First-principles data

| Compound | Space group | System | Theory | Remark | Result | expt. |
|---|---|---|---|---|---|---|
| HoAgRb2F6 | #87 | - | mBEEF | - | highest spin moment of any atom 3.825 μB | - |
| La4PtTe2S | P2/m | - | r2SCAN+rVV10 | - | cell volume per atom 30.3 Å³ per atom | - |
| GaBaF5 | #4 | - | r2SCAN shifted to the HSE06 gap | - | refractive index in the long-wavelength limit 1.50; electronic contribution to the dielectric constant 2.26; real part of the complex refractive index at 589 nm 1.51; Δn (long-wavelength limit) 0.004; Δn at 589 nm 0.005; reciprocal dispersive power 100 | - |
| Ga2Sc6CO | #123 | - | r²SCAN | - | ΔHf -1.23 eV/atom | - |
| AlGaIn2P4 | #156 | at 4 GPa | PET-MAD-S 1.6 (machine-learned potential) | - | lowest ω_opt(Γ) (< 0 if imaginary) 45.18 cm-1 | - |
| Lu5KSe8 | #12 | - | r2SCAN+rVV10 | - | distance to the convex hull 28 meV atom⁻¹; atomization energy per atom 5.29 eV/atom; mass density 6.59 g/cc | - |
| Ga2Pd5Y | #139 | - | r²SCAN | - | dNN(Pd–Ga) 2.57 Å; dNN(Y–Pd) 2.92 Å | - |
| (011) post-perovskite iron sesquioxide surface | - | O-terminated, with O and O beneath, from the bulk band edges | r2SCAN+U | - | surface ionization potential (IP) 6.97 eV | Fe2O3 (hematite (alpha, corundum type), R-3c): surface ionisation energy 6.6 eV (film, photoelectron spectroscopy) |
| NiGa2SnO6 | R3 | - | r2SCAN+U shifted to the HSE06 gap | - | refractive index in the long-wavelength limit 1.98; electronic contribution to the dielectric constant 3.90; real part of the complex refractive index at 589 nm 2.01; Δn (long-wavelength limit) 0.027; Δn at 589 nm 0.027; reciprocal dispersive power 36 | - |
| C18H15N3O | #4 | - | HSE | - | calculated smallest direct gap 3.86 eV; bandgap calculated with spin–orbit coupling (SOC) 3.83 eV | - |
| InBr3 (indium tribromide) | #12 | - | r2SCAN+rVV10 | without LO-TO splitting | top zone-centre optical mode 206 cm-1 | - |
| FeLi7O5F | #1 | - | r2SCAN+U | - | cell volume per atom 9.8 Å³ per atom | - |
| ZnAg2La4Mg | #166 | - | r²SCAN | - | cell volume per atom 28.3 Å³ per atom | - |
| C6H14Mn2N2O10P2 | #14 | - | r2SCAN+rVV10 | - | splitting between the top valence band and the next same-spin band 0.00 eV | - |
| Cu5Ni | #65 | at 2.5 GPa | GGA-PBEsol | - | density of electronic states g(E) within roughly 0.2 eV on either side of the Fermi level 0.381 states/eV per atom | - |
| CuMn2F9 | P-3m1 | - | r2SCAN+U | - | volume scaling exponent of the magnetic moment 0.20; bulk modulus 111 GPa | - |